SrLa2WO7 in P21/c by r2SCAN shifted to the HSE06 gap -> refractive index n<sub>b</sub> at 589 nm 2.13, refractive index at 589 nm in a direction 51° from the a axis 2.16, index of refraction at 589 nm for light polarized 36° from the c-axis 2.18
Cr<sub>3</sub>Si(100) (Pm-3n)/ZnSe<sub>2</sub>(100) (Pa-3) interface by r2SCAN+rVV10 -> minimum distance across the interface d<sub>min</sub> 2.41 Å, interfacial dipole shift -1.10 eV
LiCrGe2O6 in P21/c by PBE+D3 -> c<sub>33</sub> 164 GPa, c<sub>44</sub> 56.0 GPa, c<sub>66</sub> 63.2 GPa
Sc<sub>3</sub>Hf<sub>3</sub>FeBi<sub>2</sub> in P-62m by r2SCAN -> D<sub>calc</sub> 9.29 g/cc
HgB4O7 in Pmn21 by r2SCAN -> C11 295 GPa, C12 53.5 GPa, C13 50.3 GPa, C22 316 GPa, C23 53.7 GPa, C33 374 GPa
La<sub>4</sub>Ru<sub>3</sub>C<sub>5</sub> in C2/m by r2SCAN -> Fermi-level density of states 0.44 per eV per atom
GaSiO<sub>3</sub> in P-31m by r2SCAN -> cell volume per atom 11.4 Å3/atom
SrIrIn<sub>5</sub> in P4/mmm by r2SCAN -> Ir 5d orbital occupancy per atom 8.2, centroid of the occupied Ir 5d PDOS (E<sub>F</sub> = 0) -2.48 eV, In 5s orbital occupancy per atom 1.2, centroid of the occupied In 5s PDOS (E<sub>F</sub> = 0) -5.43 eV, In 5p orbital occupancy per atom 2.0, centroid of the occupied In 5p PDOS (E<sub>F</sub> = 0) -2.93 eV
Sr2CoCuP2 in P-6m2 by r2SCAN -> heat of formation -0.79 eV per atom
Ba2HoO3Cl in P4/nmm by HSE06 (remark: 4f levels left out) -> theoretical bandgap energy 4.89 eV
Ta4Mo3 in I4/mmm by EAM (force field) -> softest optical mode frequency at q = 0 (negative if unstable) 67.98 1/cm
PrPd2Al in Pnma by r2SCAN -> C44 36.2 GPa, C55 45.2 GPa, C66 32.1 GPa
ScHfAg<sub>4</sub> in P4/mmm, (110) face, 9.9 Å film by HSE06 -> work function 4.33 eV
ilmenite CdTiO<sub>3</sub> by r2SCAN + spin-orbit coupling -> energy separation of the spin-split valence bands 0.00 meV, k-linear spin-splitting coefficient of the valence band 0.00 eV Å, magnitude of the conduction-band spin splitting 0.00 meV, conduction-band spin-splitting coefficient α 0.00 eV Å
Pd<sub>14</sub>InGa in P4/mmm by r2SCAN -> Ga 4s orbital occupancy per atom 1.2, centroid of the occupied Ga 4s PDOS (E<sub>F</sub> = 0) -6.85 eV, Ga 4p orbital occupancy per atom 2.0, centroid of the occupied Ga 4p PDOS (E<sub>F</sub> = 0) -3.85 eV
Sr2CdBiSb in Cmc21 by HSE06 -> heat of formation -0.91 eV per atom
Na2Li4AsSb in Pmm2 by PET-MAD-S 1.6 (machine-learned potential) -> cell volume per atom 20.9 Å3/atom
Nb<sub>3</sub>TiN<sub>3</sub> in Immm by HSE06 (remark: doubtful: it includes the strain energy of another functional's geometry) -> heat of formation -1.21 eV per atom
MnB<sub>4</sub> in Pnnm, (100) face, top layer Mn, then B by r2SCAN -> work function 4.02 eV
Hf<sub>6</sub>BSb<sub>2</sub> in P-62m by r2SCAN -> first-neighbor distance r(Hf–B) 2.52 Å, first-neighbor distance r(Hf–Sb) 2.94 Å
BaCa<sub>11</sub> in P6/mmm by r2SCAN -> Fermi-level density of states 1.16 per eV per atom
Ni<sub>3</sub>S<sub>2</sub> in P-42<sub>1</sub>m by r2SCAN -> cell volume per atom 13.3 Å3/atom [measured: Ni3S2 (R32): volume = 13.50 Å³/atom (diffraction)]
CuSiAsS in R3m by HSE06 -> theoretical bandgap energy 1.06 eV
SnGe2Si2C in Cm by r2SCAN -> cell volume per atom 19.1 Å3/atom
Ca<sub>2</sub>MgAu<sub>9</sub>Zn<sub>2</sub> in C222 by r2SCAN -> average partial charge on calcium by Bader partitioning 1.48 e, average partial charge on magnesium by Bader partitioning 1.62 e, average partial charge on gold by Bader partitioning -0.61 e, average partial charge on zinc by Bader partitioning 0.48 e
Ru<sub>3</sub>Cu<sub>2</sub>Si<sub>5</sub> in R-3m by PET-OMat-S (machine-learned potential) -> heat of formation -0.15 eV per atom
K<sub>3</sub>Co<sub>2</sub>Cl<sub>8</sub> in P-1 by HSE06 -> largest absolute integrated magnetization in any Co atomic sphere 2.77 Bohr magnetons, largest absolute integrated magnetization in any Cl atomic sphere 0.11 Bohr magnetons
LaYIn<sub>2</sub> in P4/mmm by r2SCAN -> imaginary part of the interband dielectric function at 3 eV 9.9, imaginary part of the interband dielectric function at 5 eV 5.6
Au<sub>2</sub>SeS in Cm by r2SCAN+rVV10 and r2SCAN (remark: signs depend on the cell's orientation) -> piezoelectric coefficient d<sub>11</sub> -6.9 pC/N, piezoelectric coefficient d<sub>12</sub> 1.0 pC/N, piezoelectric coefficient d<sub>13</sub> -0.4 pC/N, piezoelectric coefficient d<sub>15</sub> -7.3 pC/N, piezoelectric coefficient d<sub>24</sub> -0.9 pC/N, piezoelectric coefficient d<sub>26</sub> -27.4 pC/N
MnInCl2F in P4/mmm by r2SCAN+U -> E<sub>hull</sub> 29 meV atom⁻¹, D<sub>calc</sub> 3.95 g/cc
Ga<sub>5</sub>P<sub>4</sub>As in I-4 by r2SCAN (remark: without LO-TO splitting) -> highest-frequency Γ mode without LO–TO splitting 389 1/cm
chalcopyrite MgSiSb<sub>2</sub> by PBEsol -> cell volume per atom 29.9 Å3/atom